| Crystal | Symmetry | Case | measured | Method | Remark | Result |
|---|---|---|---|---|---|---|
| Ho5PdSb2 | Pnma | - | - | r2SCAN+rVV10 | - | density of states at the Fermi level 0.55 per eV per atom |
| Cs2POF5 | I4mm | - | - | r2SCAN | - | low-frequency dielectric constant 5.1 |
| ordered HfPdAuIn0.5Al0.5 | P-4m2 | - | - | r2SCAN | - | partial DOS of Hf 5d states at EF per eV and Hf atom 0.80; partial DOS of Pd 4d states at EF per eV and Pd atom 0.22; partial DOS of Au 5d states at EF per eV and Au atom 0.12; partial DOS of In 5s states at EF per eV and In atom 0.027; partial DOS of In 5p states at EF per eV and In atom 0.25; partial DOS of Al 3p states at EF per eV and Al atom 0.35 |
| Ba-Rh-Pt-Zn compound Ba2RhPtZn6 | Fm-3m | - | - | r2SCAN | - | real permittivity ε′ at 633 nm 9.2; ε2 at 633 nm 9.0 |
| ZnC4O4·2H2O | C2/c | neutral zinc monovacancy (V_{Zn}), zinc-rich environment | - | r2SCAN | - | defect formation energy without geometry optimisation 8.27 eV; Δμ_tot 2 μB |
| In5NP2As2 | R3m | (0001)-plane biaxial strain: -0.8% | - | PBEsol | - | atomic volume 24.1 Å3/atom |
| TiMoC2 | R-3m | - | - | r2SCAN | - | magnetization M 0.00 μB per atom |
| MgVS2 (magnesium vanadium sulfide) | R-3m | temperature: 300 | - | Boltzmann equation in r2SCAN+rVV10 | without scattering by spins | isotropically averaged lattice contribution to the thermal conductivity at 300 K (vdW-corrected r2SCAN) 12.4 W/(m·K); 300 K lattice thermal conductivity (LTC) in the lowest-κ direction from r2SCAN Boltzmann transport calculations 12.24 W/(m·K); κL anisotropy (max/min) at 300 K from the r²SCAN phonon BTE 1.01 |
| Cs12Pb11CrBr24Cl12 | P-1 | - | - | r2SCAN | - | shear modulus 8 GPa; Young's modulus 20 GPa |
| Ca2Au3In4Ge2 (calcium gold indium germanide) | Cmmm | - | - | r2SCAN | - | mean net atomic charge of Ca from Bader analysis 1.46 e; mean net atomic charge of Au from Bader analysis -1.20 e; mean net atomic charge of In from Bader analysis 0.46 e; mean net atomic charge of Ge from Bader analysis -0.57 e |
| V2WO8 | Cm | N on O's site, site 2a at 0.9 0 0.11 | - | r2SCAN with HSE06 band edges | - | unpaired electron count at charge 0 1; unpaired electron count at charge -1 0.00 |
| BaSr4Au2 | P21/m | - | - | r2SCAN | - | distance between the nearest strontium and gold atoms 3.08 Å; distance between the nearest barium and gold atoms 3.22 Å |
| K2AuTeO6 | C2/m | - | - | r2SCAN | - | calculated band-gap energy (incl. SOC) 0.00 eV |
| tetragonal Cu2CdGeSe4 | - | rhodium-for-germanium substitution (Rh_{Ge}), 1/4 substitution | - | HSE06 | doubtful: it includes the strain energy of another functional's geometry | energy of substitution 1.76 eV |
| La-Cu-In compound La4Cu3In | Pmm2 | - | - | r2SCAN | - | partial DOS of La 5d states at EF per eV and La atom 1.07; partial DOS of La 4f states at EF per eV and La atom 0.11; partial DOS of Cu 3d states at EF per eV and Cu atom 0.083; partial DOS of In 5s states at EF per eV and In atom 0.016; partial DOS of In 5p states at EF per eV and In atom 0.39 |
| perovskite BaZrS3 | - | - | - | r2SCANh | - | atomic volume 25.1 Å3/atom |
| BePo | F-43m | - | - | HSE06 with spin-orbit coupling where it matters, averaged at 300 K, over all directions | - | HSE06 mean hole effective mass mh* 0.27 m0 |
| Ta-Fe compound TaFe3 | Fm-3m | - | - | r2SCAN | - | mean net atomic charge of Ta from Bader analysis 0.92 e; mean net atomic charge of Fe from Bader analysis -0.31 e |
| ThCrB4 (thorium chromium boride) | Pbam | - | - | r2SCAN | - | magnetization M 0.00 μB per atom |
| ordered In0.5Al2.5BN4 | P3m1 | - | - | PET-OMat-S (machine-learned potential) | - | formation energy -0.90 eV per atom |
| NbIr3 on InAlAs2(001) | - | - | - | r2SCAN with HSE06 band edges | this method failed its lab check | ΦBn 0.64 eV; ΦBp 0.72 eV |
| Ta-Be compound TaBe3 | R-3m | - | - | r2SCAN | - | formation energy -0.26 eV per atom |
| Pb3SnTe4 | C2/m | - | Sn0.25Pb0.75Te (alloy, Fm-3m): highest zone-centre phonon 35.7 cm⁻¹ (film, 300 K, infrared reflectivity) | AM05 | without LO-TO splitting | top zone-centre optical mode 107 1/cm |
| Ti-Fe compound Ti4Fe | I4/m | (001)-plane biaxial strain: +1.6% | - | HSEsol | - | calculated electronic band gap 0.00 eV |